DFT results

K2CdGeSe3S (Cmc2_1, No. 36); LDA (remark: doubtful: it includes the strain energy of another functional's geometry); total-energy difference E − E(ordered Cm): -0.918 meV per atom
BaGa2Se2S2 (Cccm); r2SCAN+rVV10; Pugh's ratio B/G: 1.84; compressional wave velocity: 3.67 km s⁻¹; vt: 2.06 km s⁻¹; Debye sound velocity vD: 2.29 km s⁻¹; θD: 227 K; minimal lattice thermal conductivity (k_min): 0.48 W/(m K)
MgGeAs2 (I-42d); r2SCAN; rate of change of band-gap energy with temperature at room temperature: -0.48 meV/K; energy gap shift due to zero-point motion: -75 meV; Eg(300 K) − Eg(static lattice): -174 meV; change in band gap from 0 to 300 K: -99 meV; mean optical dielectric constant: 10.00
Ag2Mg2TeO6 (C2/m, No. 12); r2SCAN with spin–orbit coupling; S (undoped, 900 K): -559 uV/K
Au6CuIn2 (P42/mnm), (001) surface, 6.0 Å film; HISS; E_vac − EF: 4.53 eV
GeAs4 (R-3m, No. 166); r2SCAN+rVV10; shear elastic modulus: 48 GPa; modulus of elasticity: 122 GPa
tetragonal HfO2; r2SCAN; Pugh's ratio B/G: 3.16; compressional wave velocity: 5.22 km s⁻¹; vt: 2.46 km s⁻¹; Debye sound velocity vD: 2.77 km s⁻¹; θD: 370 K; minimal lattice thermal conductivity (k_min): 1.1 W/(m K) [observed: HfO2 (P21/c): Debye temperature = 484 K (polycrystal, from elastic constants, from sonic-resonance elastic moduli)]
Sc4CoPt2Zn (R-3m, No. 166); r2SCAN; formation energy: -0.87 eV/atom
theta-Al2O3, (20-1) slab, top layer Al, then O; r2SCAN; change in distance of the outermost Al atoms from the slab midplane on relaxation: -0.63 Å
FeAl6 (Cmcm, No. 63); phonons alone in r2SCAN, at 300 K; mean free path of conduction electrons at room temperature with the r2SCAN meta-GGA: 7.0 nm
LaRhPdGe2 (P4/nmm); r2SCAN; ε2 at 3 eV excluding the intraband (Drude) term: 8.8; ε2 at 5 eV excluding the intraband (Drude) term: 7.7
Tb3Cu4Si4 (Immm, No. 71); r2SCAN; bulk elastic modulus: 115 GPa